First-principles data

## ScNi2Si2 (Fmmm, No. 69)
PET-OMAD-S (machine-learned potential) results
orientation-averaged linear thermal expansion coefficient αL(300 K): 10.51 ppm/K
Grüneisen parameter at 300 K: 1.718
molar heat capacity at constant pressure and 300 K: 110.80 J/(mol K)
S_298.15: 122.95 J/(mol K)

## metallic lead (Pb) (Fm-3m, No. 225), 2 GPa
PET-OMAD-S (machine-learned potential) results
orientation-averaged linear thermal expansion coefficient αL(300 K): 26.89 ppm/K
Grüneisen parameter at 300 K: 2.764
molar heat capacity at constant pressure and 300 K: 26.47 J/(mol K)
S_298.15: 62.02 J/(mol K)
lab value: Pb (Fm-3m) at ambient pressure: linear thermal expansion coefficient = 28.9 10⁻⁶/K (298 K, CRC Handbook value), heat capacity = 26.89 J/(mol K); Pb (fcc, Fm-3m) at ambient pressure: Grüneisen parameter = 2.73, standard entropy = 64.8 J/(mol K) (298 K)

## zinc-blende beryllium telluride (BeTe), 4 GPa
PBEsol results
orientation-averaged linear thermal expansion coefficient αL(300 K): 5.316 ppm/K
Grüneisen parameter at 300 K: 0.761
molar heat capacity at constant pressure and 300 K: 40.04 J/(mol K)
S_298.15: 50.94 J/(mol K)
lab value: BeTe (F-43m) at ambient pressure: linear thermal expansion coefficient = 7.66 10⁻⁶/K (300 K, handbook value)

## rock-salt titanium monocarbide (TiC) (Fm-3m, No. 225)
PBEsol results
orientation-averaged linear thermal expansion coefficient αL(300 K): 5.571 ppm/K
Grüneisen parameter at 300 K: 1.567
molar heat capacity at constant pressure and 300 K: 34.18 J/(mol K)
S_298.15: 23.82 J/(mol K)
lab value: linear thermal expansion coefficient = 7.2 10⁻⁶/K (nominal average value), heat capacity = 33.8 J/(mol K) (NaCl type), standard entropy = 24.2 J/(mol K) (298.15 K)

## hexagonal titanium diboride (TiB2)
PET-OMAD-S (machine-learned potential) results
orientation-averaged linear thermal expansion coefficient αL(300 K): 5.469 ppm/K
Grüneisen parameter at 300 K: 1.348
molar heat capacity at constant pressure and 300 K: 44.40 J/(mol K)
S_298.15: 27.669 J/(mol K)
lab value: linear thermal expansion coefficient = 8.1 10⁻⁶/K (AlB2 type), heat capacity = 43.8 J/(mol K) (hexagonal, ceramic, 300 K), standard entropy = 28.5 J/(mol K) (298.15 K)

## cubic zinc telluride (ZnTe)
PBEsol results
orientation-averaged linear thermal expansion coefficient αL(300 K): 8.098 ppm/K
Grüneisen parameter at 300 K: 0.859
molar heat capacity at constant pressure and 300 K: 48.38 J/(mol K)
S_298.15: 81.84 J/(mol K)
lab value: linear thermal expansion coefficient = 8.2 10⁻⁶/K (300 K), Grüneisen parameter = 0.07 (zincblende, low-temperature limit, from thermal expansion), heat capacity = 51 J/(mol K) (cubic, 300 K), standard entropy = 77.8 J/(mol K) (zincblende, 298 K)

## half-Heusler titanium nickel tin (TiNiSn)
PBEsol results
orientation-averaged linear thermal expansion coefficient αL(300 K): 8.473 ppm/K
Grüneisen parameter at 300 K: 1.554
molar heat capacity at constant pressure and 300 K: 69.81 J/(mol K)
S_298.15: 86.19 J/(mol K)
lab value: linear thermal expansion coefficient = 10.3 10⁻⁶/K (cubic half-Heusler, 295 K, temperature-dependent powder X-ray diffraction)

## zinc-blende BeS (F-43m)
PET-OMAD-S (machine-learned potential) results
orientation-averaged linear thermal expansion coefficient αL(300 K): 5.673 ppm/K
Grüneisen parameter at 300 K: 0.743
molar heat capacity at constant pressure and 300 K: 36.38 J/(mol K)
S_298.15: 30.78 J/(mol K)
lab value: heat capacity = 34 J/(mol K) (298 K), standard entropy = 8 cal/(mol K) (298 K)

## AgPt (P4/mmm, No. 123)
PET-OMAD-S (machine-learned potential) results
orientation-averaged linear thermal expansion coefficient αL(300 K): 12.49 ppm/K
Grüneisen parameter at 300 K: 2.633
molar heat capacity at constant pressure and 300 K: 49.74 J/(mol K)
S_298.15: 79.82 J/(mol K)

## KI (Fm-3m)
PET-OMAD-S (machine-learned potential) results
orientation-averaged linear thermal expansion coefficient αL(300 K): 38.96 ppm/K
Grüneisen parameter at 300 K: 1.452
molar heat capacity at constant pressure and 300 K: 51.86 J/(mol K)
S_298.15: 109.84 J/(mol K)
lab value: linear thermal expansion coefficient = 42.6 10⁻⁶/K (313 K), Grüneisen parameter = 1.45 (NaCl structure, 298 K, thermodynamic), heat capacity = 13.16 cal/(mol K) (298 K), standard entropy = 106.3 J/(mol K) (cubic, 298 K)

## B2 AlNi
PET-OMAD-S (machine-learned potential) results
orientation-averaged linear thermal expansion coefficient αL(300 K): 13.90 ppm/K
Grüneisen parameter at 300 K: 2.050
molar heat capacity at constant pressure and 300 K: 45.88 J/(mol K)
S_298.15: 52.96 J/(mol K)
lab value: linear thermal expansion coefficient = 15.1 10⁻⁶/K (B2 (CsCl type)), heat capacity = 45.9 J/(mol K) (300 K), standard entropy = 54.1 J/(mol K) (cubic, 298 K)

## NbMo (Pm-3m, No. 221)
PBEsol results
orientation-averaged linear thermal expansion coefficient αL(300 K): 5.465 ppm/K
Grüneisen parameter at 300 K: 1.597
molar heat capacity at constant pressure and 300 K: 47.56 J/(mol K)
S_298.15: 57.86 J/(mol K)

## rock-salt sodium fluoride (NaF)
PBE results
orientation-averaged linear thermal expansion coefficient αL(300 K): 34.74 ppm/K
Grüneisen parameter at 300 K: 1.629
molar heat capacity at constant pressure and 300 K: 47.90 J/(mol K)
S_298.15: 53.38 J/(mol K)
lab value: linear thermal expansion coefficient = 36 10⁻⁶/K (293 K), Grüneisen parameter = 1.51 (298 K), heat capacity = 46.85 J/(mol K) (298 K), standard entropy = 51.46 J/(mol K) (298.15 K)

## rock-salt sodium bromide (NaBr) (Fm-3m, No. 225)
PET-OMAD-S (machine-learned potential) results
orientation-averaged linear thermal expansion coefficient αL(300 K): 40.62 ppm/K
Grüneisen parameter at 300 K: 1.655
molar heat capacity at constant pressure and 300 K: 51.54 J/(mol K)
S_298.15: 86.70 J/(mol K)
lab value: linear thermal expansion coefficient = 43 10⁻⁶/K (NaCl type), Grüneisen parameter = 1.55 (NaCl structure, high-temperature limit), heat capacity = 51.38 J/(mol K) (298 K), standard entropy = 86.82 J/(mol K) (B1, 298 K)

## rock-salt ScS (Fm-3m)
PBEsol results
orientation-averaged linear thermal expansion coefficient αL(300 K): 12.37 ppm/K
Grüneisen parameter at 300 K: 1.870
molar heat capacity at constant pressure and 300 K: 46.24 J/(mol K)
S_298.15: 52.28 J/(mol K)

## fcc copper (Cu), 3 GPa
PBEsol results
orientation-averaged linear thermal expansion coefficient αL(300 K): 12.84 ppm/K
Grüneisen parameter at 300 K: 1.974
molar heat capacity at constant pressure and 300 K: 24.07 J/(mol K)
S_298.15: 30.62 J/(mol K)
lab value: Cu (Fm-3m) at ambient pressure: Grüneisen parameter = 2.04 (thermodynamic identity), standard entropy = 33.17 J/(mol K) (298 K); Cu (fcc, Fm-3m) at ambient pressure: linear thermal expansion coefficient = 16.5 10⁻⁶/K (298 K), heat capacity = 24.8 J/(mol K) (293 K)

## Na2Te (Fm-3m)
PBEsol results
orientation-averaged linear thermal expansion coefficient αL(300 K): 27.20 ppm/K
Grüneisen parameter at 300 K: 1.306
molar heat capacity at constant pressure and 300 K: 74.91 J/(mol K)
S_298.15: 124.86 J/(mol K)
lab value: heat capacity = 77.3 J/(mol K) (C1 type, 298.15 K)

## bcc tantalum metal (Ta)
PET-OMAD-S (machine-learned potential) results
orientation-averaged linear thermal expansion coefficient αL(300 K): 7.862 ppm/K
Grüneisen parameter at 300 K: 1.829
molar heat capacity at constant pressure and 300 K: 24.65 J/(mol K)
S_298.15: 43.27 J/(mol K)
lab value: linear thermal expansion coefficient = 6.3 10⁻⁶/K (298 K, CRC Handbook value), Grüneisen parameter = 1.7 (298 K), heat capacity = 25 J/(mol K) (bcc, 293 K), standard entropy = 41.5 J/(mol K) (298 K)

## rock-salt LaTe (Fm-3m)
PET-OMAD-S (machine-learned potential) results
orientation-averaged linear thermal expansion coefficient αL(300 K): 5.442 ppm/K
Grüneisen parameter at 300 K: 1.025
molar heat capacity at constant pressure and 300 K: 49.20 J/(mol K)
S_298.15: 99.72 J/(mol K)
lab value: linear thermal expansion coefficient = 18 10⁻⁶/K (293 to 573 K, X-ray)

## otavite (cadmium carbonate) (CdCO3) (R-3c, No. 167)
PBEsol results
orientation-averaged linear thermal expansion coefficient αL(300 K): 8.313 ppm/K
Grüneisen parameter at 300 K: 1.018
molar heat capacity at constant pressure and 300 K: 81.80 J/(mol K)
S_298.15: 98.80 J/(mol K)
lab value: linear thermal expansion coefficient = 22.7 10⁻⁶/K (otavite, along c, 293 to 593 K), heat capacity = 82.39 J/(mol K) (G0_2 (calcite type), 298.15 K), standard entropy = 105.4 J/(mol K) (298 K)

## zinc-blende ZnS (F-43m, No. 216)
PET-OMAD-S (machine-learned potential) results
orientation-averaged linear thermal expansion coefficient αL(300 K): 6.242 ppm/K
Grüneisen parameter at 300 K: 0.731
molar heat capacity at constant pressure and 300 K: 45.22 J/(mol K)
S_298.15: 58.96 J/(mol K)
lab value: linear thermal expansion coefficient = 7 10⁻⁶/K (zincblende), Grüneisen parameter = -0.14 (zincblende, low-temperature limit, from thermal expansion), heat capacity = 45.19 J/(mol K) (sphalerite, 298.15 K), standard entropy = 57.7 J/(mol K) (cubic, 298 K)

## BeZn3Te4 (P-43m)
PET-OMAD-S (machine-learned potential) results
orientation-averaged linear thermal expansion coefficient αL(300 K): 6.628 ppm/K
Grüneisen parameter at 300 K: 0.703
molar heat capacity at constant pressure and 300 K: 186.72 J/(mol K)
S_298.15: 295.68 J/(mol K)

## BaSr3S4 (Pm-3m, No. 221)
PET-OMAD-S (machine-learned potential) results
orientation-averaged linear thermal expansion coefficient αL(300 K): 13.88 ppm/K
Grüneisen parameter at 300 K: 1.468
molar heat capacity at constant pressure and 300 K: 194.00 J/(mol K)
S_298.15: 291.52 J/(mol K)

## Cr (Im-3m)
PET-OMAD-S (machine-learned potential) results
orientation-averaged linear thermal expansion coefficient αL(300 K): 8.576 ppm/K
Grüneisen parameter at 300 K: 1.916
molar heat capacity at constant pressure and 300 K: 22.48 J/(mol K)
S_298.15: 22.98 J/(mol K)
lab value: linear thermal expansion coefficient = 6.2 10⁻⁶/K (bcc, 293 K), Grüneisen parameter = 0.9 (298 K, heat capacity taken from Debye model, expansion and bulk modulus), heat capacity = 23.3 J/(mol K) (300 K, bulk), standard entropy = 23.77 J/(mol K)